Simulation summary

[r²SCAN] Li6Si2O7 (P-421m): electronic dielectric constant = 2.56, lowest optical phonon frequency = 132 cm^-1, frequency of the highest optical mode at the Γ point (LO–TO splitting included) = 1073 cm^-1, polar coupling factor 1/ε(∞) − 1/ε(0) = 0.259
[r²SCAN+rVV10] LuRh3B2 (P6/mmm): V/N = 12.8 A^3/atom
[r²SCAN] Ba15Be4O12Te7 (R-3m): D_calc = 4.83 g/cm^3, atomization energy per atom = 5.08 eV per atom
[GGA-PBE] rhombohedral antimony, +1% (10-10) biaxial strain (remark: doubtful): density of electronic states g(E) within roughly 0.2 eV on either side of the Fermi level = 0.081 states/eV per atom, polarization-averaged intraband plasma energy = 1.994 eV
[r²SCAN+D4] AsOCl (P21/c): D_calc = 3.15 g/cm^3, energy above the convex hull of competing phases = -4 meV atom⁻¹
[r²SCAN] hafnium oxysulfide (HfOS) (R-3m): magnetization M = 0.00 μB per atom
[GGA-PBEsol] LiZnP (F-43m), -2.25% uniaxial strain along [111]: min. optical phonon freq. at Γ (imag. as negative) = 236.3 cm^-1, Tr(κL)/3 at 300 K = 10.29 W m-1 K-1, lattice thermal conductivity perpendicular to the c axis at 300 K = 9.904 W m-1 K-1, κL,c(300 K) = 11.05 W m-1 K-1, average lattice thermal conductivity of the isotopically pure crystal at 300 K = 10.52 W m-1 K-1
[r²SCAN+rVV10, for the best-conducting or the mean polarisation] BaAs (Fm-3m): energy ħω_pl of the lowest plasma resonance (highest-conductivity or mean polarisation) = 1.79 eV
[PET-OMat-S (machine-learned potential)] hcp Y (P63/mmc), +2.4% biaxial strain in the (0001) plane: total energy per atom referenced to zero strain = 7.746 meV atom⁻¹, ⟨σ∥⟩ (tension positive) = 1.620 GPa
[r²SCAN] YGaSeO6 (P312): D_calc = 5.38 g/cm^3, energy above the convex hull of competing phases = 47 meV atom⁻¹, atomization energy per atom = 4.94 eV per atom
[r²SCAN+rVV10] BaSrO2 (R-3m): D_calc = 5.64 g/cm^3, energy above the convex hull of competing phases = 22 meV atom⁻¹, atomization energy per atom = 5.38 eV per atom
[r²SCAN+rVV10] PbBi2Si2O8 (R-3m): lowest zone-centre optical mode frequency = -207 cm^-1, frequency of the highest optical mode at the Γ point (LO–TO splitting included) = 1009 cm^-1
[r²SCAN] LaPtSn3 (I4mm): magnetization M = 0.00 μB per atom
[HSE06@PBE] chalcopyrite lithium gallium telluride (I-42d), under 1 GPa: theoretical E_gap = 2.34 eV; vs observed: LiGaTe2 (chalcopyrite, I-42d) at ambient pressure: band gap = 2.31 eV
[r²SCAN+rVV10] Cs2PbO2 (P2_1/c): magnetization M = 0.00 μB per atom
[r²SCAN] boron trioxide (B2O3) (P3_2): formation energy = -2.51 eV per atom; vs observed: B2O3 (amorphous, vitreous): formation enthalpy = -1254.5 kJ/mol, or -2.6004 eV/atom (298 K)
[HSE06] BaPbLaFeO6 (P1): maximum local magnetic moment = 4.00 μB, saturation magnetic polarisation Js = 0.00 T, energy of the lowest non-ferromagnetic order relative to the ferromagnetic state = -45 meV per magnetic atom
[GGA-PBEsol] LiTcO3 (R3c): D_calc = 5.21 g/cm^3, density of states at the Fermi energy = 0.57 per eV per atom
[anisotropic Eliashberg theory in PBEsol] KPb2 (Fd-3m): superconducting critical temperature Tc (anisotropic Migdal–Eliashberg) = 2.0 K
[MACE-MPA-0 (machine-learned potential)] Hf2Ti2VN5 (C2/m), +2% (001) biaxial strain: total energy per atom referenced to zero strain = 11.69 meV atom⁻¹, ⟨σ∥⟩ (tension positive) = 8.722 GPa
[r²SCAN] Sr5La7Cu12O36 (C2), neutral O vacancy, O-rich: formation energy E_f = 0.24 eV
[r²SCANh] TlSr2TaO6 (R-3): magnetization M = 0.00 μB per atom
[r²SCAN] NbWC (Pmn2_1): min. optical phonon freq. at Γ (imag. as negative) = 129.2 cm^-1
[LDA] LiRhAl2 (Fm-3m): V/N = 13.1 A^3/atom; vs observed: volume = 13.35 Å³/atom (diffraction)
[r²SCAN] arsenopyrite-type RuSbS: electronic dielectric constant = 18.30, lowest zone-centre optical mode frequency = 109 cm^-1, frequency of the highest optical mode at the Γ point (LO–TO splitting included) = 411 cm^-1, average frequency ω_avg of the polar lattice vibrations = 208 cm^-1
[G₀W₀@HSE06] LiSrAs (P6_3/mmc), start: HSE06: lowest direct QP gap from one-shot GW starting from HSE06 = 2.43 eV, Eg^dir − Eg (HSE06+G0W0) = 0.00 eV
[r²SCAN] Li (Fm-3m): V/N = 21.0 A^3/atom; vs observed: volume = 21.35 Å³/atom (diffraction)
[r²SCAN] Na2Sn2Sb (P-1): V/N = 32.7 A^3/atom
[r²SCAN+U+rVV10] MnScO3 (R3m): D_calc = 4.44 g/cm^3; vs observed: MnScO3 (P63cm): density = 4350 kg/m³
[r²SCAN] LuCuB4 (Cmmm): rigidity modulus = 122 GPa, modulus of elasticity = 302 GPa
[r²SCAN+rVV10] La2TeI2 (P-3m1): energy above the convex hull of competing phases = -3 meV atom⁻¹, density of states at the Fermi energy = 0.54 per eV per atom
[GGA-PBEsol] C15 ZrV2 (Fd-3m), on the lattice of ZrMo2 (remark: without LO-TO splitting): maximum zone-center phonon frequency (no LO-TO splitting) = 166 cm^-1